Calculated properties

PBEsol run on CaCd2As2 (P-3m1) finished: elastic stiffness c33 = 85.95 GPa, elastic stiffness c44 = 28.30 GPa, VRH Poisson's ratio = 0.261, aggregate compressional wave velocity VP = 4.098 km s⁻¹, S-wave velocity of the polycrystalline material = 2.331 km s⁻¹, Debye temperature ΘD from the average sound velocity = 269.1 K
PBEsol run on ScYAl₂N₄ (R3m) finished: elastic stiffness c33 = 482.1 GPa, elastic stiffness c44 = 140.5 GPa, VRH Poisson's ratio = 0.233, aggregate compressional wave velocity VP = 9.072 km s⁻¹, S-wave velocity of the polycrystalline material = 5.352 km s⁻¹, Debye temperature ΘD from the average sound velocity = 806.5 K
PBEsol run on hcp Mg (P63/mmc) finished: elastic stiffness c33 = 69.80 GPa, elastic stiffness c44 = 19.03 GPa, directionally averaged bare plasma frequency = 7.754 eV, ωp (basal plane) = 7.550 eV, Drude plasma energy ħω_p along the c axis = 8.147 eV, product of resistivity and electron mean free path, averaged over directions = 9.313 10⁻¹⁶ Ω m² [measured: C33 = 61.7 GPa (experimental value quoted from the AIP Handbook), C44 = 16.4 GPa (experimental value quoted from the AIP Handbook)]
rev-vdW-DF2 run on BP (P6̄m2) finished: elastic stiffness c33 = 28.98 GPa, elastic stiffness c44 = 6.67 GPa, VRH Poisson's ratio = 0.230 [measured: BP (F-43m): Poisson's ratio = 0.19]